Within r2SCAN + SOC, electron carriers in AsS₂ in C2, No. 5 is found to have a Seebeck coefficient at 600 K (doping 1e+18 per cm³) of -650 μV/K, a Seebeck coefficient at 600 K (doping 1e+19 per cm³) of -454 μV/K, a Seebeck coefficient at 600 K (doping 1e+20 per cm³) of -268 μV/K and a Seebeck coefficient at 600 K (doping 1e+21 per cm³) of -122 μV/K.
SbAs₂P in R3m, No. 160 was studied in r2SCAN+rVV10, where its theoretical band gap equals 0.00 eV.
LiHfRhGe in F-43m was studied in PBEsol (remark: doubtful: two programs disagree under PBEsol), where its hole mass (harmonic mean over directions) equals 0.620 m_e.
Within WC, ordered CdSn₀.₅Ge₀.₅As₂ in I4̄2m, No. 121 (remark: doubtful: it includes the strain energy of another functional's geometry) is found to have an energy of formation of -0.03 eV/atom.
Within r2SCAN+D3(BJ), COTe in R3m, No. 160 (remark: without LO-TO splitting) is found to have a top optical phonon of 1975 cm-1.
MgNi₃Si₆ in R3̄m, No. 166 was studied in r2SCAN, where its states at the Fermi level equals 0.21 per eV per atom.
Within r2SCAN, scheelite zirconium orthogermanate is found to have a static permittivity of 17.1.
Within r2SCAN+rVV10, ordered Ga₀.₅Al₀.₅Bi in R3m, No. 160 is found to have a colour CIELAB (L*) of 70, a colour CIELAB (a*) of 3, a colour CIELAB (b*) of 2 and a colour CIELAB (C*) of 3.
Within r2SCAN+rVV10, BaAu2SnSe3S in P1 (at 300 K) is found to have a lattice thermal conductivity (a) of 0.73 W/(m K), a lattice thermal conductivity (b) of 0.78 W/(m K) and a lattice thermal conductivity (c) of 0.80 W/(m K).
Within r2SCAN+rVV10 with HSE06 band edges, N on S's site in CsLiHgS2 in Cmme (in the growth that favours it most) is found to have a formation energy with Fermi level in mid gap of 4.01 eV.
Valence-band holes in c-boron nitride was studied in r2SCAN + SOC, where its Seebeck coefficient at 300 K (doping 1e+18 per cm³) equals 592 μV/K, its Seebeck coefficient at 300 K (doping 1e+19 per cm³) equals 394 μV/K, its Seebeck coefficient at 300 K (doping 1e+20 per cm³) equals 205 μV/K and its Seebeck coefficient at 300 K (doping 1e+21 per cm³) equals 62 μV/K.
A Bi vacancy defect in Bi₂TeO₆ in P2₁/c, No. 14 was studied in r2SCAN with HSE06 band edges, where its zero phonon line (electron capture at charge -2) equals 2.86 eV, its relaxation energy (electron capture at charge -2) equals 1.39 eV, its mean phonon energy (electron capture at charge -2) equals 50 meV, its lower bound on the Huang Rhys factor (electron capture at charge -2) equals 27.8, its classical barrier to nonradiative capture (electron capture at charge -2) equals 0.39 eV and its emission peak if radiative (electron capture at charge -2) equals 1.47 eV.
MgGeTe₂ in P6₃mc, No. 186 was studied in HSE06, where its theoretical smallest direct gap equals 2.126 eV.
a-Hf–Si–Al–O–N (28.6 at.% Hf, 7.4 at.% Si, 2.7 at.% Al, 31.9 at.% O and 29.4 at.% N) was studied in r2SCAN+rVV10 (remark: a learned potential made the glass; this method failed its lab check; its conductivities tend to be low), where its Allen-Feldman thermal conductivity at 300 K equals 0.728 W/(m K) and its thermal diffusivity at 300 K equals 0.310 mm²/s.
Within r2SCAN with HSE06 band edges, an O vacancy defect in Ruddlesden-Popper dibarium stannate in I4/mmm, No. 139 (site 4e at 0 0 0.16, in the growth that favours it most) (remark: further charges may be stable) is found to have a formation energy with Fermi level at valence band top (charge +2) of -4.03 eV, a formation energy with Fermi level at valence band top (charge +1) of -1.46 eV and a formation energy with Fermi level at valence band top (charge 0) of 1.33 eV.
AmSn(PO4)2 in C2/m was studied in r2SCAN, where its energy of formation equals -2.46 eV/atom.
TiNbMnCo in P4mm, No. 99 was studied in r2SCAN + SOC, where its spin magnetisation equals 0.22 T.
Within r2SCAN, CaPt₃Ga₂ in P6/mmm, No. 191 is found to have a bulk modulus of 149 GPa.
Within r2SCAN, α-uranium oxide tetrafluoride is found to have a mean on site force constant (U) of 751 N/m, a mean on site force constant (O) of 267 N/m and a mean on site force constant (F) of 115 N/m.
Within r2SCAN, CuCNH₂S₂ in P2₁2₁2₁, No. 19 (remark: signs depend on the cell's orientation) is found to have an ions' part of the Pockels coefficient (r41) of 1.14 pm/V, an ions' part of the Pockels coefficient (r52) of 0.66 pm/V and an ions' part of the Pockels coefficient (r63) of 0.21 pm/V.
CoMnCrO₄ in Imma, No. 74 was studied in r2SCAN+U, where its elastic constant (C11) equals 291 GPa, its elastic constant (C12) equals 119 GPa, its elastic constant (C13) equals 157 GPa, its elastic constant (C22) equals 288 GPa, its elastic constant (C23) equals 165 GPa and its elastic constant (C33) equals 254 GPa.
Within r2SCAN, Mn₂Ni₃Al₅ in C2/m, No. 12 is found to have a largest atomic moment of 2.88 μB, a magnetisation of 0.00 T and a size of the spin polarisation at Fermi level of 0.00 %. Experimentally, Ni0.6Mn0.4Al (alloy, Pm-3m) has a saturation moment per atom of 0.255 μB (4 K, vibrating sample magnetometry).
Within r2SCAN, K₂YO₆Cl in Fm3̄m, No. 225 is found to have an energy of formation of -1.19 eV/atom.
Within r2SCAN, Ta₄MoIr₅ in P4/mmm, No. 123 is found to have a mean interband ε2 from 800 to 2500 nm of 17.